At the r2SCAN-L level, orthorhombic CoIr5Ta2 in Amm2 (remark: doubtful: it includes the strain energy of another functional's geometry) shows an E_form of -0.58 eV/atom.

According to SevenNet-0 (machine-learned potential), rhombohedral AsCuSeSi in R3m has an E_form of -0.19 eV/atom.

In the lab, S2Th (Pnma) shows a formation enthalpy of -626.3 kJ/mol (298 K). At the PET-OMATPES (a learned potential that was trained on r2SCAN), at its own relaxed structure and not DFT's level, PbCl2-type S2Th shows an E_form of -2.29 eV/atom.

When O3SrZr (orthorhombic perovskite, Pnma) is measured, the formation enthalpy is -1768 kJ/mol, or -3.664 eV/atom (powder, 298.15 K, emf third-law analysis combined with binary oxide data). According to r2SCAN meta-GGA, cubic O3SrZr has an E_form of -3.55 eV/atom.